Computed values

crystal, symmetry, system, theory, remark, result, experiment
Bi1 Se1 Te1, C2/m, -, PBEsol, -, E_f -0.21 eV per atom, -
Hf2 N2 S1, P3̄m1, "(011̄1)-oriented surface, N termination above Hf", r2SCAN, -, mean of the two principal surface stresses (tension positive) 2.8 N/m, -
Fe3Co2Ir3, Pmmm, -, r2SCAN, -, average QTAIM atomic volume of Fe 10.0 Å3; average QTAIM atomic volume of Co 11.2 Å3; average QTAIM atomic volume of Ir 17.3 Å3, -
La2Cu2Al, C2/c, -, r2SCAN, -, average QTAIM atomic volume of La 24.2 Å3; average QTAIM atomic volume of Cu 21.0 Å3; average QTAIM atomic volume of Al 22.4 Å3, -
Sr2SeBr2, P-3m1, Br on Se's site, a hydrogen-like model (on r2SCAN+rVV10's band mass), a hydrogen-like estimate, donor ionisation energy EC − ED calculated with HSE06 0.17 eV; HSE06 energy separation between the deepest defect level and the nearest band edge 0.17 eV, -
C14H10CuO4, P21/c, -, HSE06, -, calculated direct band gap 3.06 eV, -
Mo1 N5 Ti3 V1, R3m, -, HSE06, -, D(E) averaged from about 0.2 eV below to about 0.2 eV above EF 0.378 states/eV per atom, -
O4 Si1 Sn1, Cmmm, +2% uniaxial strain parallel to [001], RS-DDH, -, calculated min. direct gap 4.670 eV, -
Al1 Au1 Cl6 K2, C2, -, r2SCAN+rVV10, -, convex hull distance ΔE_hull 43 meV per atom; atomisation energy per atom 3.47 eV per atom; crystal density 2.85 g/cm³; E_form (SOC) -1.740 eV per atom, -
Mg3Zn16AlO(OH)20F19, P1, -, HSE06, -, calculated VBM–CBM gap 5.05 eV, -
B2 Ir1 W2, Immm, -, r2SCAN, -, avg. Bader charge (W) 1.02 e; avg. Bader charge (Ir) -1.00 e; avg. Bader charge (B) -0.52 e, -
Ir5 P1 Zr1, P4/mmm, -, r2SCAN, -, Zr 4d projected DOS at the Fermi level (states/eV per Zr atom) 0.14; Ir 5d projected DOS at the Fermi level (states/eV per Ir atom) 0.47; P 3p projected DOS at the Fermi level (states/eV per P atom) 0.094, -
GdAgOSe, P4/nmm, -, HLE17, doubtful, electron effective mass m* 7.51 mₑ, -
Cu2 Pt2 Zn1, R3̄m, -, HSE06, -, volume 13.8 A^3/atom, -
CuNb(PO4)2, P21/m, at 300 K, r2SCAN, -, Λ_median of heat-carrying phonons 27 nm; median speed of heat-carrying phonons 2.6 km/s; median phonon lifetime (heat-carrying modes) 9.5 ps, -
Sr6Ag5, Immm, -, r2SCAN, -, 44 component of the elastic stiffness tensor in Voigt notation 8.7 GPa; 55 component of the elastic stiffness tensor in Voigt notation 15.1 GPa; 66 component of the elastic stiffness tensor in Voigt notation 9.4 GPa, -
N3 Ta2 Ti1, Amm2, -, HSE06, -, calculated VBM–CBM gap 0.00 eV, -
Ca1 F6 Mo1, Fm3̄m, -, OFR2, -, volume 18.4 A^3/atom, -
Ca1 S6 Sr5, C2/m, -, r2SCAN+rVV10, -, "rms displacement of Sr along the a axis at 298 K 0.090 Å; root mean square displacement (RMSD) of Sr along the crystallographic b axis at 298 K 0.090 Å; u_rms,∥c(Sr, 298 K) 0.090 Å; rms displacement of Ca along the a axis at 298 K 0.096 Å; root mean square displacement (RMSD) of Ca along the crystallographic b axis at 298 K 0.096 Å; u_rms,∥c(Ca, 298 K) 0.096 Å", -
Ca4 Co1 O6, R3̄c, -, r2SCAN+U, -, 11 component of the elastic stiffness tensor in Voigt notation 205 GPa; 12 component of the elastic stiffness tensor in Voigt notation 84.6 GPa; 13 component of the elastic stiffness tensor in Voigt notation 67.9 GPa; 33 component of the elastic stiffness tensor in Voigt notation 272 GPa; 44 component of the elastic stiffness tensor in Voigt notation 69.4 GPa; 14 component of the elastic stiffness tensor in Voigt notation 4.6 GPa, -
CsNa(NO3)2, C2/c, -, r2SCAN, -, convex hull distance ΔE_hull 24 meV per atom; atomisation energy per atom 3.85 eV per atom; crystal density 2.91 g/cm³, -
karrooite (magnesium dititanate), -, -, r2SCAN+rVV10, -, E_f -3.32 eV per atom, "formation enthalpy = -2509 kJ/mol (298 K, NIST-JANAF thermochemical tables)"
Li2 Mg3 P4 Sn1, I4̄2m, -, HSE06, -, calculated direct band gap 2.00 eV; calculated Eg (with SOC) 1.98 eV, -
Au3 La2 Pd1 Sn4, P4̄m2, -, r2SCAN, -, volume 24.1 A^3/atom, -